orthorhombic In<sub>3</sub>GaAs<sub>4</sub> (Amm2, No. 38) by HSE06 -> calculated band-gap energy 0.44 eV; vs observed: In0.75Ga0.25As (alloy, F-43m): band gap 0.57 eV (12 K, band-to-band photoluminescence peak)
triclinic Sr<sub>4</sub>Hf<sub>3</sub>SnO<sub>12</sub> (P-1, No. 2), Al replacing Hf (Al<sub>Hf</sub>), crystallographic site 1a located at 0, 0, 0 by r2SCAN with HSE06 band edges (remark: further charges may be stable) -> ZPL energy for electron capture by the 0 charge state 4.81 eV, relaxation energy for electron capture in charge state 0 1.16 eV, avg. phonon energy (e⁻ capture at q = 0) 54 meV, HR factor S, lower limit (e⁻ capture, charge state 0) 21.4, classical electron capture barrier ΔE<sub>b</sub> (initial charge 0) 2.87 eV, vertical emission energy for radiative electron capture by the 0 state 3.65 eV
hexagonal Ti<sub>2</sub>FeN (P6<sub>3</sub>/mmc, No. 194) by PBEsol -> electronic density of states near the Fermi level (within about 0.2 eV) 0.565 states/eV per atom, near-E<sub>F</sub> spin polarization 11.93 %, largest atomic spin magnetic moment 0.823 μB, orbital magnetic moment of the most magnetic element 0.022 μB, VRH shear modulus G 77.19 GPa, E<sub>Hill</sub> 203.5 GPa
monoclinic CeBr<sub>3</sub>Cl (C2/m, No. 12) by r2SCAN+rVV10 shifted to the HSE06 gap -> long-wavelength refractive index 2.23, electronic contribution to the dielectric constant 4.97, n at 589 nm 3.09, Δn(λ → ∞) 0.203, 589 nm birefringence 0.600, threshold energy for direct absorption of 1 per micrometer 1.99 eV